DFT results

CaTi(PO4)2 in C2/m; r2SCAN (remark: without LO-TO splitting); top zone-centre optical mode 1209 cm⁻¹
rhombohedral In2PSb in R3m; PBEsol (remark: without LO-TO splitting); top zone-centre optical mode 305 cm⁻¹
Mg4S2SeTe in I-42m; PBEsol (remark: without LO-TO splitting); top zone-centre optical mode 311 cm⁻¹
rhombohedral InGaPSb in R3m, ε_[0001] = +1.2%, uniaxial; r2SCAN (remark: without LO-TO splitting); top zone-centre optical mode 314 cm⁻¹
trigonal SrMg5P4 in P-3m1; r2SCAN (remark: without LO-TO splitting); top zone-centre optical mode 360 cm⁻¹
trigonal Zn2SeTe in P3m1, under 0.5 GPa; Stillinger-Weber (force field) (remark: without LO-TO splitting); top zone-centre optical mode 323 cm⁻¹
triclinic CaVF6 in P-1; r2SCAN+U (remark: without LO-TO splitting); top zone-centre optical mode 638 cm⁻¹
trigonal Mg2CdZn3S6 in P3m1; MACE-MPA-0+D3(BJ) (machine-learned potential) (remark: without LO-TO splitting); top zone-centre optical mode 382 cm⁻¹
monoclinic CoMnNi4 in Pm; PET-OMat-S (machine-learned potential) (remark: without LO-TO splitting); top zone-centre optical mode 289 cm⁻¹
EuY2O4I in P4/mmm; HSE06 (remark: without LO-TO splitting); top zone-centre optical mode 551 cm⁻¹
cubic AuAl in Pm-3m, keeping the PdAl lattice; HSE06 (remark: without LO-TO splitting); top zone-centre optical mode 237 cm⁻¹
orthorhombic Ge3Si7 in Imm2, ε_[010] = +0.5%, uniaxial; PBEsol (remark: without LO-TO splitting); top zone-centre optical mode 492 cm⁻¹; vs measured: Ge3Si7 (alloy, Fd-3m): highest zone-centre phonon 499 cm⁻¹ (film, Raman)
trigonal SrCa2O3 in P-3m1; PET-OMat-S+D3(BJ) (machine-learned potential) (remark: without LO-TO splitting); top zone-centre optical mode 494 cm⁻¹
rhombohedral SnB2TiS6 in R-3, (0001) plane strained biaxially by +0.5%; r2SCAN (remark: without LO-TO splitting); top zone-centre optical mode 807 cm⁻¹
CoSc2IrO8 in Cmmm; r2SCAN+U (remark: without LO-TO splitting); top zone-centre optical mode 807 cm⁻¹
trigonal Sr2CoZnO2S2 in P3m1; MACE-MPA-0 (machine-learned potential) (remark: without LO-TO splitting); top zone-centre optical mode 558 cm⁻¹
rhombohedral KBiHf2O6 in R3; MACE-MPA-0 (machine-learned potential) (remark: without LO-TO splitting); top zone-centre optical mode 751 cm⁻¹
orthorhombic NbNi3 in Pmmn, ε_[010] = -2%, uniaxial; PET-OMAD-S (machine-learned potential) (remark: without LO-TO splitting); top zone-centre optical mode 278 cm⁻¹
PbFCl-type LaSF; r2SCAN (remark: without LO-TO splitting); top zone-centre optical mode 339 cm⁻¹
Fe2WO6 in Pbcn; r2SCAN+U (remark: without LO-TO splitting); top zone-centre optical mode 848 cm⁻¹
rhombohedral ScRh4Al3 in R-3m; MACE-MPA-0 (machine-learned potential) (remark: without LO-TO splitting); top zone-centre optical mode 308 cm⁻¹
gamma-MoC in P-6m2; PBEsol (remark: without LO-TO splitting); top zone-centre optical mode 613 cm⁻¹
cubic Ru7Pd in Im-3m, keeping the Fe7Pd lattice; PBEsol (remark: without LO-TO splitting); top zone-centre optical mode 352 cm⁻¹
hexagonal BaCaS2 in P63/mmc; PBEsol (remark: without LO-TO splitting); top zone-centre optical mode 307 cm⁻¹
tetragonal KNa3Se2 in P-4m2; PBEsol (remark: without LO-TO splitting); top zone-centre optical mode 202 cm⁻¹
rhombohedral Sc2GeSe4 in R-3m; r2SCAN+D3(BJ) (remark: without LO-TO splitting); top zone-centre optical mode 293 cm⁻¹
rhombohedral Ga5P2As2Sb in R3m; PBEsol (remark: without LO-TO splitting); top zone-centre optical mode 358 cm⁻¹
BaCdO2 in P3121; PBEsol (remark: without LO-TO splitting); top zone-centre optical mode 538 cm⁻¹
HgInGaTe4 in I-4; PET-OMat-S (machine-learned potential) (remark: without LO-TO splitting); top zone-centre optical mode 196 cm⁻¹
MgZnSe2 in Pmn21; r2SCAN+rVV10 (remark: without LO-TO splitting); top zone-centre optical mode 313 cm⁻¹
monoclinic Hg4Zn2SeTe5 in Cm; Stillinger-Weber (force field) (remark: without LO-TO splitting); top zone-centre optical mode 286 cm⁻¹
LaLuCu2O2Se2 in P4mm; r2SCAN+D4 (remark: without LO-TO splitting); top zone-centre optical mode 498 cm⁻¹